Calculated properties

Calculations on trigonal IrCu (space group P-3m1) with PBEsol yield a mass density of 16.31 g/cc, an avg. NN distance r_NN of 2.579 Å, a lattice constant a of 2.662 Å, a cell length c of 8.481 Å and an average distance from the Cu site to its 12 nearest neighbors of 2.621 Å.
With PBE+D3, we obtain for Se (space group P3121) (+1% uniaxial strain along [0001]) a mean atomic volume of 26 Å^3/atom. Experiment gives unstrained Se (P3121) a volume of 27.26 Å³/atom (diffraction).
With PBEsol, we obtain for rhombohedral Al2TiB6 (space group R-3m) a longitudinal wave speed c_L in a polycrystal of 10.60 km s⁻¹, a shear sound speed (polycrystalline) of 6.349 km s⁻¹ and a θ_D from the mean sound velocity of 1028 K.
Calculations on As4Te3S3 (space group P-1) with r2SCAN+rVV10 yield an E_f of -0.1 eV atom⁻¹.
Calculations on Cs2NaYH6 (space group Fm-3m) with r2SCAN+rVV10 yield a mass density of 3.31 g/cc and an energy of cohesion of 2.51 eV atom⁻¹.
Calculations on hexagonal NbP (niobium monophosphide) (space group P-6m2) with PBE yield a mass density of 6.423 g/cc, an avg. NN distance r_NN of 2.545 Å, a lattice constant a of 3.329 Å, a cell length c of 3.337 Å and an average distance from the P site to its 6 nearest neighbors of 2.545 Å. Experiment gives NbP (tetragonal, I41md) a density of 6.5 g/cm³ (298 K).
With PBE, we obtain for the tetragonal BeIr2B2 (101) surface (space group I4/mmm) a surface energy per unit area of 2.3 J/m2.
Calculations on orthorhombic ordered HfSi0.5Ge0.5O4 (space group Cmmm) with PBE yield a bulk modulus B_0 of 220 GPa.